First-principles data

ReB2-type OsB2 by PET-OMAD-S (machine-learned potential) -> lowest zone-center optical phonon frequency (negative if imaginary) 130.3 cm-1, average linear thermal expansion coefficient at 300 K 4.547 10⁻⁶/K, basal-plane linear expansion coefficient α⊥ at 300 K 4.457 10⁻⁶/K, c-axis coefficient of thermal expansion (CTE) at 300 K 4.727 10⁻⁶/K, heat-capacity-weighted average of the mode Grüneisen parameters at 300 K 1.311, isobaric heat capacity Cp at T = 300 K 48.99 J/(mol K)
4H-Ge [P63/mmc] by PET-OMAD-S (machine-learned potential) -> lowest zone-center optical phonon frequency (negative if imaginary) 48.00 cm-1, average linear thermal expansion coefficient at 300 K 10.04 10⁻⁶/K, basal-plane linear expansion coefficient α⊥ at 300 K 8.136 10⁻⁶/K, c-axis coefficient of thermal expansion (CTE) at 300 K 13.85 10⁻⁶/K, heat-capacity-weighted average of the mode Grüneisen parameters at 300 K 1.115, isobaric heat capacity Cp at T = 300 K 23.42 J/(mol K) [lab value: Ge (Fd-3m): linear thermal expansion coefficient 5.8 10⁻⁶/K (300 K), Grüneisen parameter 0.76 (high-temperature value, thermal expansion), heat capacity 22.4 J/(mol K) (273 K); Ge (cubic, Fd-3m): linear thermal expansion coefficient 5.9 10⁻⁶/K (298 K); Ge (diamond, Fd-3m): linear thermal expansion coefficient 5.9 10⁻⁶/K (300 K)]
orthorhombic TaW2Nb [Pmmm] by PBEsol -> lowest zone-center optical phonon frequency (negative if imaginary) 143.8 cm-1, average linear thermal expansion coefficient at 300 K 5.448 10⁻⁶/K, heat-capacity-weighted average of the mode Grüneisen parameters at 300 K 1.739, isobaric heat capacity Cp at T = 300 K 97.20 J/(mol K), entropy at 298.15 K 133.00 J/(mol K)
w-BN [P63mc], at 16 GPa by PBEsol -> lowest zone-center optical phonon frequency (negative if imaginary) 470.8 cm-1, average linear thermal expansion coefficient at 300 K 1.286 10⁻⁶/K, basal-plane linear expansion coefficient α⊥ at 300 K 1.280 10⁻⁶/K, c-axis coefficient of thermal expansion (CTE) at 300 K 1.298 10⁻⁶/K, heat-capacity-weighted average of the mode Grüneisen parameters at 300 K 0.764, isobaric heat capacity Cp at T = 300 K 15.320 J/(mol K) [lab value: BN (w-BN (wurtzite), P63mc) at ambient pressure: heat capacity 16.51 J/(mol K) (300 K); BN (wurtzite, P63mc) at ambient pressure: linear thermal expansion coefficient 2.7 10⁻⁶/K (296 K), linear thermal expansion coefficient 2.3 10⁻⁶/K (in the basal plane, 300 K), linear thermal expansion coefficient 2.6 10⁻⁶/K (along c, 300 K)]
cubic AuSb2 [Pa-3], 4 GPa by PET-OMAD-S (machine-learned potential) -> lowest zone-center optical phonon frequency (negative if imaginary) 43.68 cm-1, average linear thermal expansion coefficient at 300 K 7.438 10⁻⁶/K, heat-capacity-weighted average of the mode Grüneisen parameters at 300 K 1.341, isobaric heat capacity Cp at T = 300 K 73.26 J/(mol K), entropy at 298.15 K 129.57 J/(mol K) [lab value: AuSb2 (Pa-3) at ambient pressure: heat capacity 79.5 J/(mol K) (298 K), standard entropy 119.2 J/(mol K) (298 K)]
layered LiCoO2 [R-3m] by PET-OMAD-S (machine-learned potential) -> lowest zone-center optical phonon frequency (negative if imaginary) 245.7 cm-1, average linear thermal expansion coefficient at 300 K 12.61 10⁻⁶/K, basal-plane linear expansion coefficient α⊥ at 300 K 9.436 10⁻⁶/K, c-axis coefficient of thermal expansion (CTE) at 300 K 18.96 10⁻⁶/K, heat-capacity-weighted average of the mode Grüneisen parameters at 300 K 1.494, isobaric heat capacity Cp at T = 300 K 73.44 J/(mol K) [lab value: linear thermal expansion coefficient 13 10⁻⁶/K (polycrystal, 95% dense, 323 to 673 K, dilatometry), heat capacity 71.56 J/(mol K) (298.15 K, adiabatic calorimetry)]
Cr3Si-type V3Au by PBEsol -> lowest zone-center optical phonon frequency (negative if imaginary) 85.96 cm-1, average linear thermal expansion coefficient at 300 K 7.837 10⁻⁶/K, heat-capacity-weighted average of the mode Grüneisen parameters at 300 K 1.714, isobaric heat capacity Cp at T = 300 K 98.48 J/(mol K), entropy at 298.15 K 125.56 J/(mol K)
α′-Ag3In by PET-OMAD-S (machine-learned potential) -> lowest zone-center optical phonon frequency (negative if imaginary) 89.87 cm-1, average linear thermal expansion coefficient at 300 K 15.85 10⁻⁶/K, heat-capacity-weighted average of the mode Grüneisen parameters at 300 K 1.954, isobaric heat capacity Cp at T = 300 K 100.48 J/(mol K), entropy at 298.15 K 182.20 J/(mol K) [lab value: Ag3In (alloy, P63/mmc): linear thermal expansion coefficient 18.63 10⁻⁶/K (343 to 523 K, thermomechanical analysis)]
hexagonal AgAl3 [P-6m2] by PBEsol -> lowest zone-center optical phonon frequency (negative if imaginary) 83.09 cm-1, average linear thermal expansion coefficient at 300 K 18.70 10⁻⁶/K, heat-capacity-weighted average of the mode Grüneisen parameters at 300 K 2.168, isobaric heat capacity Cp at T = 300 K 97.48 J/(mol K), entropy at 298.15 K 127.56 J/(mol K)
LaAuSb2 [P4/nmm] by PET-OMAD-S (machine-learned potential) -> lowest zone-center optical phonon frequency (negative if imaginary) 32.66 cm-1, average linear thermal expansion coefficient at 300 K 16.01 10⁻⁶/K, heat-capacity-weighted average of the mode Grüneisen parameters at 300 K 2.035, isobaric heat capacity Cp at T = 300 K 100.96 J/(mol K), entropy at 298.15 K 197.72 J/(mol K)
tetragonal Hf2ZrC2N [I4mm] by PET-OMAD-S (machine-learned potential) -> lowest zone-center optical phonon frequency (negative if imaginary) 125.7 cm-1, average linear thermal expansion coefficient at 300 K 6.256 10⁻⁶/K, heat-capacity-weighted average of the mode Grüneisen parameters at 300 K 1.679, isobaric heat capacity Cp at T = 300 K 115.50 J/(mol K), entropy at 298.15 K 120.18 J/(mol K)
half-Heusler HfNiSn by PET-OMAD-S (machine-learned potential) -> lowest zone-center optical phonon frequency (negative if imaginary) 170.8 cm-1, average linear thermal expansion coefficient at 300 K 8.358 10⁻⁶/K, heat-capacity-weighted average of the mode Grüneisen parameters at 300 K 1.457, isobaric heat capacity Cp at T = 300 K 71.70 J/(mol K), entropy at 298.15 K 102.09 J/(mol K)
tetragonal Ga3P2Sb [I-4m2] by PBEsol -> lowest zone-center optical phonon frequency (negative if imaginary) 60.32 cm-1, average linear thermal expansion coefficient at 300 K 5.820 10⁻⁶/K, heat-capacity-weighted average of the mode Grüneisen parameters at 300 K 0.741, isobaric heat capacity Cp at T = 300 K 136.38 J/(mol K), entropy at 298.15 K 184.08 J/(mol K)
antiperovskite Sc3InC [Pm-3m] by PBEsol -> lowest zone-center optical phonon frequency (negative if imaginary) 140.6 cm-1, average linear thermal expansion coefficient at 300 K 7.958 10⁻⁶/K, heat-capacity-weighted average of the mode Grüneisen parameters at 300 K 1.270, isobaric heat capacity Cp at T = 300 K 110.25 J/(mol K), entropy at 298.15 K 131.00 J/(mol K)
monoclinic TaSb2 [C2/m] by PET-OMAD-S (machine-learned potential) -> lowest zone-center optical phonon frequency (negative if imaginary) 99.58 cm-1, average linear thermal expansion coefficient at 300 K 7.849 10⁻⁶/K, heat-capacity-weighted average of the mode Grüneisen parameters at 300 K 1.401, isobaric heat capacity Cp at T = 300 K 72.63 J/(mol K), entropy at 298.15 K 110.28 J/(mol K)
cubic RuSe2 [Pa-3], 3 GPa by PET-OMAD-S (machine-learned potential) -> lowest zone-center optical phonon frequency (negative if imaginary) 134.2 cm-1, average linear thermal expansion coefficient at 300 K 7.375 10⁻⁶/K, heat-capacity-weighted average of the mode Grüneisen parameters at 300 K 1.591, isobaric heat capacity Cp at T = 300 K 69.03 J/(mol K), entropy at 298.15 K 79.68 J/(mol K) [lab value: RuSe2 (Pa-3) at ambient pressure: linear thermal expansion coefficient 8.87 10⁻⁶/K (powder, 298 K, X-ray diffraction), heat capacity 69.96 J/(mol K) (powder, 298.15 K, adiabatic calorimetry), standard entropy 80.61 J/(mol K) (powder, 298.15 K, adiabatic calorimetry)]